The first electron affinity of hydrogen (H) is 73 kJ/mol.

Helium (He) has no positive first electron affinity: its atomic anion is unbound.